{"compound": "Nb₂PdPt₅", "space_group": "C222", "method": "PET-MAD-S 1.6 (machine-learned potential)", "G_VRH [GPa]": 97.62, "VRH Young's modulus [GPa]": 253.4, "max. Γ phonon freq. (computed cell) [cm^-1]": 195.7, "alloy formation enthalpy from the I4/mmm parent compounds NbPd₃ and NbPt₃ [meV/atom]": 0.013, "Poisson's ratio (Voigt–Reuss–Hill average)": 0.298, "polycrystalline P-wave velocity [km s⁻¹]": 4.485}
{"compound": "C₁₂H₁₄F₃NO₄SSn", "space_group": "P1̄", "method": "r2SCAN+rVV10", "volume per atom [Å³ per atom]": 10.1}
{"compound": "Cd₂Te₅Zn₃", "space_group": "I4̄m2", "method": "BLYP", "electron effective mass [mₑ]": 0.07}
{"compound": "CrPSSe₃", "space_group": "C2/m", "method": "r2SCAN+rVV10", "average on-site force constant of Cr [N/m]": 176, "average on-site force constant of P [N/m]": 284, "average on-site force constant of Se [N/m]": 138, "average on-site force constant of S [N/m]": 139}
{"compound": "C₂Hf₃Sn₂Zr", "space_group": "P3m1", "method": "r2SCAN", "interband ε2 averaged over 800–2500 nm": 21}
{"compound": "CuRa₂S₅U", "space_group": "Cmc2₁", "method": "r2SCAN+rVV10", "magnetization M [μB per atom]": 0.00}
{"compound": "Tb6OsI10", "space_group": "P-1", "system": "at 300 K", "method": "r2SCAN+rVV10", "ω at 50% κph accumulation [cm^-1]": 19, "ω at 90% κph accumulation [cm^-1]": 55}
{"compound": "ErAu", "space_group": "Cmcm", "method": "r2SCAN", "elastic modulus c11 [GPa]": 117, "elastic modulus c12 [GPa]": 69.4, "elastic modulus c13 [GPa]": 75.1, "elastic modulus c22 [GPa]": 154, "elastic modulus c23 [GPa]": 88.9, "elastic modulus c33 [GPa]": 139}
{"compound": "As₈CoFe₃", "space_group": "P2/m", "method": "HSE06", "computed E_gap [eV]": 0.00}
{"compound": "CaMgSi", "space_group": "Pnma", "expt.": "band gap 0.26 eV (photoemission)", "method": "B3LYP", "computed minimum direct energy gap [eV]": 0.92}
{"compound": "CrFe₃Mn₂O₂₄P₆", "space_group": "P1", "method": "HSE06", "computed minimum direct energy gap [eV]": 1.17}
{"compound": "H₅InO₇P₂", "space_group": "P6₃mc", "method": "r2SCAN+rVV10", "average Bader charge of In [e]": 2.15, "average Bader charge of H [e]": 0.18, "average Bader charge of P [e]": 3.67, "average Bader charge of O [e]": -1.49}